Calculated properties

Task: estimate the DFT-r2SCAN result for MgIn<sub>2</sub>O<sub>4</sub> (R3m).
Answer: atomic volume 13 A^3/atom

Task: estimate the r2SCAN+rVV10 result for Sn<sub>4</sub>SbSe<sub>7</sub> (Cm).
Answer: C<sub>44</sub> 16.5 GPa, C<sub>55</sub> 15.9 GPa, C<sub>66</sub> 34.0 GPa, C<sub>15</sub> -1.4 GPa, C<sub>25</sub> -0.8 GPa and C<sub>35</sub> 3.1 GPa

Task: estimate the DFT-r2SCAN result for K<sub>4</sub>CaNp<sub>3</sub>O<sub>12</sub> (Im-3m).
Answer: per-axis rms displacement of K atoms from equilibrium at 298 K 0.123 angstrom, per-axis rms displacement of Ca atoms from equilibrium at 298 K 0.075 angstrom, per-axis rms displacement of Np atoms from equilibrium at 298 K 0.057 angstrom and per-axis rms displacement of O atoms from equilibrium at 298 K 0.124 angstrom

Task: estimate the DFT-HSE06 result for Ni<sub>3</sub>S<sub>2</sub> (P-42<sub>1</sub>m).
Answer: calculated electronic band gap 0.0 eV
In experiments on Ni3S2 (R32), the band gap is 0 eV (a metal, no gap).

Task: estimate the r2SCAN+rVV10 result for Cs<sub>3</sub>Ce<sub>2</sub>NpTe<sub>6</sub> (C2/m).
Answer: max. atomic-sphere spin moment m<sub>s</sub> 3.83 Bohr magnetons

Task: estimate the r2SCAN+rVV10 result for rock-salt KCl (Fm-3m).
Answer: per-axis rms displacement of K atoms from equilibrium at 298 K 0.151 angstrom and per-axis rms displacement of Cl atoms from equilibrium at 298 K 0.152 angstrom

Q: What does DFT-r2SCAN give for Tl2Ni2NpS4 (C2/m)?
A: The electron effective mass along the b axis is 2.0 mₑ, the CB effective mass m<sub>e</sub>* at 4° from the a* direction is 2.5 mₑ and the effective mass of electrons at an angle of 4° to the crystallographic c axis is 7.4 mₑ.

Task: estimate the r2SCAN+rVV10 result for C<sub>14</sub>H<sub>12</sub>N<sub>2</sub>O<sub>4</sub>S (P2<sub>1</sub>).
Answer: calculated electronic band gap 2.4 eV

Q: What does DFT-r2SCAN give for Pd12Cu3In (P4/mmm)?
A: The modulus of rigidity is 45.7 GPa, the modulus of elasticity is 126 GPa, the ν is 0.38, the density is 11.3 g/cm³, the inverse volume compressibility is 174 GPa and the universal anisotropy index A^U is 1.3.

Task: estimate the DFT-r2SCAN result for Y<sub>2</sub>NbFeSi<sub>2</sub> (P-4m2).
Answer: electron occupation of the 4d subshell per yttrium atom 2.1, centroid of the occupied Y 4d PDOS (E<sub>F</sub> = 0) -1.89 eV, electron occupation of the 4d subshell per niobium atom 4.4, centroid of the occupied Nb 4d PDOS (E<sub>F</sub> = 0) -2.17 eV, electron occupation of the 3d subshell per iron atom 6.6 and centroid of the occupied Fe 3d PDOS (E<sub>F</sub> = 0) -2.68 eV

Task: estimate the r2SCAN with HSE06 band edges result for Va<sub>Mg</sub> in BaAg<sub>2</sub>MgV<sub>2</sub>O<sub>8</sub> (P-3) (in equilibrium with the phases into which the crystal would decompose).
Answer: formation energy (E<sub>F</sub> = E<sub>g</sub>/2) 1.01 eV

Q: What does r2SCAN+rVV10 give for Sr2Ni2Cu (R-3m)?
A: The electron occupation of the 3d subshell per nickel atom is 9.0, the centroid of the occupied Ni 3d PDOS (E<sub>F</sub> = 0) is -1.64 eV, the electron occupation of the 3d subshell per copper atom is 9.8 and the centroid of the occupied Cu 3d PDOS (E<sub>F</sub> = 0) is -3.14 eV.

Q: What does r2SCAN+rVV10 give for P-3m1 MgCl2(0001) on R3m InGaZnO4(11-20)?
A: The W<sub>sep</sub> is 0.252 J m-2, the minimum distance across the interface d<sub>min</sub> is 3.01 angstrom and the potential step due to the interface dipole is -0.188 eV.

Task: estimate the DFT-HSE06 result for CaBAsO5 (P3121).
Answer: calculated lowest direct band-gap energy E<sub>dir</sub> 5.173 eV

Q: What does DFT-r2SCAN give for K<sub>3</sub>P<sub>6</sub>N<sub>11</sub> (P4<sub>1</sub>32)?
A: The C<sub>11</sub> is 133 GPa, the C<sub>12</sub> is 29.4 GPa and the C<sub>44</sub> is 60.5 GPa.

Q: What does DFT-r2SCAN give for MgTaNbO<sub>6</sub> (P2<sub>1</sub>2<sub>1</sub>2)?
A: The hole Fröhlich parameter α<sub>h</sub> is 5.24, the h⁺ polaron binding energy is 450 meV and the ⟨ħω_LO⟩ is 79 meV.

Q: What does DFT-r2SCAN give for Ir<sub>3</sub>Zn (C2/m)?
A: The EFG tensor eigenvalue V<sub>zz</sub> for Zn is 3.57 ×10²¹ V/m², the EFG asymmetry parameter η at the Zn site is 0.35, the size of the Zn NMR quadrupolar coupling C<sub>Q</sub> is 10.5 MHz and the highest zero-field quadrupole resonance frequency of the Zn nuclei is 3.09 MHz.

Q: What does r2SCAN with HSE06 band edges give for α-Ga<sub>2</sub>O<sub>3</sub>(11-20) covered by RhSn (remark: this method failed its lab check)?
A: The Φ<sub>Bn</sub> is 0.70 eV and the Φ<sub>Bp</sub> is 3.93 eV.

Q: What does r2SCAN shifted to the HSE06 gap give for β-AlH<sub>3</sub>?
A: The absorption threshold for vertical transitions at α = 10 μm⁻¹ is 5.49 eV, the 589 nm absorption coefficient due to k-conserving transitions is 0.00 per μm and the η<sub>max</sub> of an ideal 0.5 μm thick solar cell (direct transitions only) is 0.0 %.

Task: estimate the r2SCAN+rVV10 result for TlErP<sub>2</sub>Se<sub>6</sub> (P2<sub>1</sub>) (at 300 K).
Answer: κ<sub>L</sub> ∥ a (within one 100 nm grain) 0.59 W/m-K, intragranular κ<sub>lat</sub> along the b axis (grain size 100 nm) 0.62 W/m-K and single-grain lattice thermal conductivity κ<sub>l</sub> (c axis, 100 nm grain) 0.32 W/m-K

Q: What does DFT-r2SCAN give for CaAl<sub>2</sub>S<sub>4</sub> (Pnma)?
A: The mean Ca on-site force constant is 90 N/m, the mean Al on-site force constant is 169 N/m and the mean S on-site force constant is 142 N/m.

Task: estimate the DFT-HSE06 result for Bi2Sn2S5 (P-3m1).
Answer: calculated minimum vertical gap between the valence and conduction bands 0.80 eV

Task: estimate the DD-RSH-CAM result for Li<sub>Zn</sub> in ordered Mg<sub>0.5</sub>Zn<sub>0.5</sub>Se<sub>0.5</sub>S<sub>0.5</sub> (P3m1).
Answer: E(-/+) - E<sub>VBM</sub> 0.90 eV and E<sub>CBM</sub> - E(-/+) 2.75 eV

Task: estimate the r2SCAN+rVV10 with HSE06 band edges result for a cubic TaC(100)/cubic BeSe(100) Schottky contact (remark: this method failed a lab check: a barrier's change between two metals on one substrate).
Answer: Φ<sub>Bn</sub> 1.90 eV and Φ<sub>Bp</sub> 1.44 eV